* C₆ON₄ (P2₁/c, monoclinic): r²SCAN+rVV10 shifted to the HSE06 gap refractive index at 589 nm at 54° to the c axis 1.67, refractive index at 589 nm for light polarized at 32° to a 1.71, nb(589 nm) 1.80
* LiClO₂ (P4₂/ncm, tetragonal): r²SCAN+rVV10 atomic volume 14 Å3/atom; vs measured: volume 14.35 Å³/atom (293 K, diffraction)
* Pd5Cu3 (Cmmm), Au substituting for Cu (next to 2 Cu and 10 Pd), 1 in 12: HSE03 density of states within about 0.4 eV of the Fermi energy 0.565 states/eV per atom
* sodium gold chloride NaAuCl₆ (C2/m, monoclinic): r²SCAN+SOC spin splitting of the valence band 0.00 meV, linear spin-splitting coefficient for holes 0.00 eV Å, conduction-band spin splitting 0.00 meV, spin-splitting strength α in the conduction band 0.00 eV Å